Calculated properties

BiSbOS2 (No. 36) / WC / electron band mass 0.35 mₑ
CaCs2Cl4 (No. 14), NM calculation / r²SCAN / calculated density 2.78 g/cc / atomization energy per atom 3.66 eV atom⁻¹
OsCl2F6 (No. 148) / r²SCAN (remark: doubtful: the average over energy may be far from the value at the Fermi level itself, and can even change the other way) / near-Fermi-level density of states (DOS, window half-width ≈ 0.2 eV) 0.790 states/eV per atom
Re4NdSi2 (No. 58) / r²SCAN / N_5d(E_F) of Nd in states/(eV·Nd atom) 0.22 / N_5d(E_F) of Re in states/(eV·Re atom) 0.52 / N_3p(E_F) of Si in states/(eV·Si atom) 0.10
amorphous silicon aluminum yttrium oxynitride (Al/(Si+Al+Y) = 0.22, Y/(Si+Al+Y) = 0.12, N/(N+O) = 0.11) / a learned potential / mass density (ρ) 2.798 g/cc / atomic density 73.679 atoms/nm³ / mean coordination number (CN) of cations 4.320
Co3ZrB2 (No. 191) / HSE06 / mean atomic volume 10 A^3/atom [experiment: volume 10.39 Å³/atom (diffraction)]
LaNa2SbTeS3 (No. 6) / PBEsol (remark: doubtful: the cell and its end members may not have kept one structure) / mixing energy relative to Na2LaSbTe4 and Na2LaSbS4 in the P2/m structure 2.498 meV per atom
HfZn5 (Cmmm) / r²SCAN / calculated band gap including spin-orbit coupling 0.00 eV
wurtzite GaN (P63mc), Si on Ga's site next to interstitial F / HSE06 / total magnetisation (charge state 0) 0 Bohr magnetons
Ba3Sr4O7 (Immm), Er on Sr's site, site 4i at 0 0 0.43, in the growth that favours it most / r2SCAN with HSE06 band edges / ΔE_f(q = +1) with the Fermi energy at the VBM -2.90 eV / ΔE_f(q = 0) with the Fermi energy at the VBM 0.95 eV
Mn2YGeN (No. 63) / r²SCAN / maximum ρλ over the transport axes 383 ×10⁻¹⁶ Ω m²
VLiCl4 (No. 2) / r2SCAN+U+rVV10 / magnitude of e²qQ/h at the V site 8.34 MHz / highest pure quadrupole resonance frequency of vanadium 1.62 MHz
ZnMg3O4 (No. 215), small electron polaron / r²SCAN (remark: no self-trapped carrier was found) / polaron stabilization energy 0.00 eV
Na3Mg2TcO6 (C2/m) / HSE06 / calculated VBM–CBM gap 1.6 eV
ReCe2C2 (No. 62) / r²SCAN / n(Ce 5d) per atom summed over filled states 2.2 / E_F-referenced center of mass of the occupied Ce 5d partial DOS -2.60 eV / n(Ce 4f) per atom summed over filled states 1.0 / E_F-referenced center of mass of the occupied Ce 4f partial DOS -0.68 eV / n(Re 5d) per atom summed over filled states 5.6 / E_F-referenced center of mass of the occupied Re 5d partial DOS -3.20 eV
KLiUTe3 (Cmcm) / r2SCAN+rVV10 / separation of the two highest valence bands in the VBM spin channel 0.04 eV
α-bismuth tin oxide (No. 9) / r²SCAN / n(Bi 6s) per atom summed over filled states 1.8 / normalized first moment of the occupied Bi 6s projected density of states about the VBM -8.08 eV / n(Bi 6p) per atom summed over filled states 1.3 / normalized first moment of the occupied Bi 6p projected density of states about the VBM -3.54 eV / n(Sn 5s) per atom summed over filled states 0.6 / normalized first moment of the occupied Sn 5s projected density of states about the VBM -6.60 eV
Ni2K3Cl7 (No. 139) / r2SCAN+U / total magnetic moment per atom 0.0 Bohr magnetons per atom
Hg3BeS4 (No. 215), +2.4% biaxial (001) strain at constant perpendicular cell length / PBEsol / ΔE vs. the undeformed cell 10.10 meV per atom / average in-plane stress (tensile positive) 3.127 GPa
Ho6Co2Ga (Immm) / r²SCAN / closest Co–Co contact distance 2.18 Å / d_NN(Ho–Co) 2.74 Å / d_NN(Ho–Ga) 2.96 Å
Sn2VO6 (Pmn21) / r2SCAN+U+rVV10 (remark: the magnetic order is undecided) / total magnetic moment per atom 0.1 Bohr magnetons per atom
NaVO5As (No. 14) / r2SCAN+U / magnitude of e²qQ/h at the V site 3.40 MHz / highest pure quadrupole resonance frequency of vanadium 0.727 MHz / electric field gradient (EFG) V_zz at arsenic nuclei -1.49 ×10²¹ V/m² / EFG asymmetry parameter η at the As site 0.17 / magnitude of e²qQ/h at the As site 11.2 MHz / highest pure quadrupole resonance frequency of arsenic 5.61 MHz
R-phase titanium nickelide (No. 147) / r²SCAN / n(Ti 3d) per atom summed over filled states 3.0 / E_F-referenced center of mass of the occupied Ti 3d partial DOS -2.14 eV / n(Ni 3d) per atom summed over filled states 8.8 / E_F-referenced center of mass of the occupied Ni 3d partial DOS -2.47 eV
ZnNa2H4 (No. 62) / HSE06 / calculated VBM–CBM gap 4.7 eV
MoMg3O6 (No. 146) / r²SCAN / dimensionless Fröhlich coupling strength for electrons 3.94 / electron polaron binding energy 340 meV / hole–LO-phonon Fröhlich coupling α_h 4.00 / binding energy of the hole polaron 345 meV / average energy of the polar longitudinal-optic modes 82 meV
CuMnZr4 (No. 97), (211) surface, slab: large / r²SCAN / r2SCAN-calculated fluorine adsorption energy ΔE_F -2.707 eV
ML MoTe2 supported on As(0001) / r2SCAN+rVV10 / unrelaxed work of separation W_sep 0.274 J m-2 / interlayer spacing at the contact 3.61 Å / contact work function 4.28 eV / change in vacuum level upon adsorption of the 2D material -0.111 eV
AlNiCo2 (No. 123), at p = 6 GPa / r²SCAN / total magnetic moment per atom 0.8 Bohr magnetons per atom
Sc4Ge2N (I4/mmm) / r²SCAN / electric field gradient (EFG) V_zz at germanium nuclei -4.08 ×10²¹ V/m² / EFG asymmetry parameter η at the Ge site 0.00 / magnitude of e²qQ/h at the Ge site 19.4 MHz / highest pure quadrupole resonance frequency of germanium 3.23 MHz / electric field gradient (EFG) V_zz at nitrogen nuclei 2.98 ×10²¹ V/m² / EFG asymmetry parameter η at the N site 0.00
Zn6HfY5 (No. 71) / r²SCAN (remark: metallic, and in good metals electrons carry most of the heat) / Pugh ratio (K/G) 1.79 / longitudinal sound velocity 4.42 km/s / transverse elastic wave velocity v_t 2.50 km/s / average elastic wave velocity v_m 2.78 km/s / Debye characteristic temperature 297 K / minimum lattice thermal conductivity κ_min 0.68 W/(m K)
SnAu2Ca8 (No. 12) / r²SCAN / real part ε_1 of the complex permittivity for 633 nm light -6.8 / dielectric loss factor ε″ at 633 nm wavelength 12
Zr2Sc (No. 12) / r²SCAN / maximum ρλ over the transport axes 28.9 ×10⁻¹⁶ Ω m²